Calculated properties

## BiInF6 (R-3)
r2SCAN+rVV10 results
ω_max(Γ) without LO-TO splitting: 547 1/cm
frequency of the most intense Raman mode in the 120–400 cm⁻¹ range: 254 1/cm
differential Raman cross-section per unit volume of the most intense peak between 120 and 400 cm⁻¹: 51.7 10⁻⁹ per cm and steradian
total Raman scattering efficiency in the 120–400 cm⁻¹ range (excluding LO modes): 67.6 10⁻⁹ per cm and steradian
integrated intensity of the strongest Raman peak between 120 and 400 cm⁻¹ relative to the whole spectrum: 55 %

## CaNi2B2N (I4/mmm)
r²SCAN results
ω_max(Γ) without LO-TO splitting: 1219 1/cm
frequency of the lowest-lying optical mode: 195 1/cm
phonon ω_rms: 484 1/cm

## CsBeBr3 (P63/mmc)
r2SCAN+rVV10 results
ω_max(Γ) without LO-TO splitting: 643 1/cm
frequency of the most intense Raman mode in the 120–400 cm⁻¹ range: 207 1/cm
differential Raman cross-section per unit volume of the most intense peak between 120 and 400 cm⁻¹: 86.4 10⁻⁹ per cm and steradian
total Raman scattering efficiency in the 120–400 cm⁻¹ range (excluding LO modes): 86.4 10⁻⁹ per cm and steradian
integrated intensity of the strongest Raman peak between 120 and 400 cm⁻¹ relative to the whole spectrum: 64 %

## KCu3Te3 (Pm-3n)
r2SCAN+rVV10 results
ω_max(Γ) without LO-TO splitting: 229 1/cm
frequency of the lowest-lying optical mode: 37 1/cm
frequency of K vibrating in phase with its periodic images: 50 1/cm

## orthorhombic InVO4
r²SCAN results
ω_max(Γ) without LO-TO splitting: 943 1/cm
frequency of the most intense Raman mode in the 120–400 cm⁻¹ range: 387 1/cm
differential Raman cross-section per unit volume of the most intense peak between 120 and 400 cm⁻¹: 153.5 10⁻⁹ per cm and steradian
total Raman scattering efficiency in the 120–400 cm⁻¹ range (excluding LO modes): 411.0 10⁻⁹ per cm and steradian
integrated intensity of the strongest Raman peak between 120 and 400 cm⁻¹ relative to the whole spectrum: 20 %
measured: highest zone-centre phonon = 918 cm⁻¹ (Raman)

## Li2TiMoSi4 (P4/mmm)
r²SCAN results
ω_max(Γ) without LO-TO splitting: 531 1/cm
frequency of the lowest-lying optical mode: 156 1/cm
phonon ω_rms: 319 1/cm

## BaPdH2 (P4/mbm)
r²SCAN results
ω_max(Γ) without LO-TO splitting: 1496 1/cm
frequency of the lowest-lying optical mode: -25 1/cm

## CsGe2F7 (P2)
r2SCAN+rVV10 results
ω_max(Γ) without LO-TO splitting: 700 1/cm
frequency of the most intense Raman mode in the 120–400 cm⁻¹ range: 157 1/cm
differential Raman cross-section per unit volume of the most intense peak between 120 and 400 cm⁻¹: 52.4 10⁻⁹ per cm and steradian
total Raman scattering efficiency in the 120–400 cm⁻¹ range (excluding LO modes): 155.1 10⁻⁹ per cm and steradian
integrated intensity of the strongest Raman peak between 120 and 400 cm⁻¹ relative to the whole spectrum: 22 %

## CaPtGe3 (I4mm)
r²SCAN results
ω_max(Γ) without LO-TO splitting: 245 1/cm
frequency of the lowest-lying optical mode: 87 1/cm
frequency of Ca vibrating in phase with its periodic images: 125 1/cm

## MoH2 (P63mc)
r²SCAN results
ω_max(Γ) without LO-TO splitting: 1500 1/cm
frequency of the lowest-lying optical mode: 181 1/cm
frequency of H vibrating in phase with its periodic images: 1193 1/cm

## LiCaAlH6 (P312)
r²SCAN results
ω_max(Γ) without LO-TO splitting: 1675 1/cm
frequency of the most intense IR-active mode: 961 1/cm
strongest IR peak intensity normalized to the sum of all IR intensities: 23 %
IIR of the most intense line: 3658 km/mol per formula unit
total integrated infrared absorption intensity per unit volume: 172.50 km/mol per Å³

## Cs2AgGaF6 (R-3m)
r2SCAN+rVV10 results
ω_max(Γ) without LO-TO splitting: 564 1/cm
ν (strongest Raman line): 564 1/cm
Raman scattering efficiency of the strongest peak above 50 cm⁻¹: 19.9 10⁻⁹ per cm and steradian
total Raman efficiency S_tot for shifts above 50 cm⁻¹ without LO lines: 44.1 10⁻⁹ per cm and steradian
area fraction of the strongest peak in the Raman spectrum: 45 %

## BaPoF6 (R-3)
r²SCAN results
ω_max(Γ) without LO-TO splitting: 512 1/cm

## LaAgMo2O8 (I-4)
r²SCAN results
ω_max(Γ) without LO-TO splitting: 892 1/cm
frequency of the most intense Raman mode in the 120–400 cm⁻¹ range: 312 1/cm
differential Raman cross-section per unit volume of the most intense peak between 120 and 400 cm⁻¹: 337.5 10⁻⁹ per cm and steradian
total Raman scattering efficiency in the 120–400 cm⁻¹ range (excluding LO modes): 963.9 10⁻⁹ per cm and steradian
integrated intensity of the strongest Raman peak between 120 and 400 cm⁻¹ relative to the whole spectrum: 12 %

## SnPO3F (Pnma)
r2SCAN+rVV10 results
ω_max(Γ) without LO-TO splitting: 1200 1/cm
frequency of the most intense Raman mode in the 120–400 cm⁻¹ range: 272 1/cm
differential Raman cross-section per unit volume of the most intense peak between 120 and 400 cm⁻¹: 88.8 10⁻⁹ per cm and steradian
total Raman scattering efficiency in the 120–400 cm⁻¹ range (excluding LO modes): 135.4 10⁻⁹ per cm and steradian
integrated intensity of the strongest Raman peak between 120 and 400 cm⁻¹ relative to the whole spectrum: 35 %

## K3AlAs2O6 (P-3m1)
r²SCAN results
ω_max(Γ) without LO-TO splitting: 852 1/cm
frequency of the most intense Raman mode in the 120–400 cm⁻¹ range: 385 1/cm
differential Raman cross-section per unit volume of the most intense peak between 120 and 400 cm⁻¹: 61.6 10⁻⁹ per cm and steradian
total Raman scattering efficiency in the 120–400 cm⁻¹ range (excluding LO modes): 114.0 10⁻⁹ per cm and steradian
integrated intensity of the strongest Raman peak between 120 and 400 cm⁻¹ relative to the whole spectrum: 22 %

## K2BeSnSb2 (R3m)
r²SCAN results
ω_max(Γ) without LO-TO splitting: 458 1/cm
frequency of the most intense IR-active mode: 458 1/cm
strongest IR peak intensity normalized to the sum of all IR intensities: 71 %
IIR of the most intense line: 755 km/mol per formula unit
total integrated infrared absorption intensity per unit volume: 5.56 km/mol per Å³

## Li2In (Cmcm)
r²SCAN results
ω_max(Γ) without LO-TO splitting: 354 1/cm
frequency of the lowest-lying optical mode: 53 1/cm
phonon ω_rms: 239 1/cm

## K2SbO(PO4) (P4/nmm)
r²SCAN results
ω_max(Γ) without LO-TO splitting: 1038 1/cm

## K2PtCl6-type Rb2ZrCl6
r2SCAN+rVV10 results
ω_max(Γ) without LO-TO splitting: 334 1/cm
frequency of the most intense Raman mode in the 120–400 cm⁻¹ range: 165 1/cm
differential Raman cross-section per unit volume of the most intense peak between 120 and 400 cm⁻¹: 299.6 10⁻⁹ per cm and steradian
total Raman scattering efficiency in the 120–400 cm⁻¹ range (excluding LO modes): 485.7 10⁻⁹ per cm and steradian
integrated intensity of the strongest Raman peak between 120 and 400 cm⁻¹ relative to the whole spectrum: 59 %

## NaZnP (P4/nmm)
r²SCAN results
ω_max(Γ) without LO-TO splitting: 301 1/cm
ν (strongest Raman line): 187 1/cm
Raman scattering efficiency of the strongest peak above 50 cm⁻¹: 256.8 10⁻⁹ per cm and steradian
total Raman efficiency S_tot for shifts above 50 cm⁻¹ without LO lines: 764.7 10⁻⁹ per cm and steradian
integrated intensity of the strongest Raman peak relative to the total above 50 cm⁻¹ (LO modes excluded): 34 %

## CaNiGa3Ge (I4mm)
r²SCAN results
ω_max(Γ) without LO-TO splitting: 276 1/cm
frequency of the lowest-lying optical mode: 57 1/cm
frequency of Ca vibrating in phase with its periodic images: 201 1/cm

## K3ReH6 (Fm-3m)
r²SCAN results
ω_max(Γ) without LO-TO splitting: 1917 1/cm
frequency of the lowest-lying optical mode: -21 1/cm

## Li5NiCuSi2 (P21/m)
r²SCAN results
ω_max(Γ) without LO-TO splitting: 489 1/cm
frequency of the lowest-lying optical mode: 86 1/cm
phonon ω_rms: 309 1/cm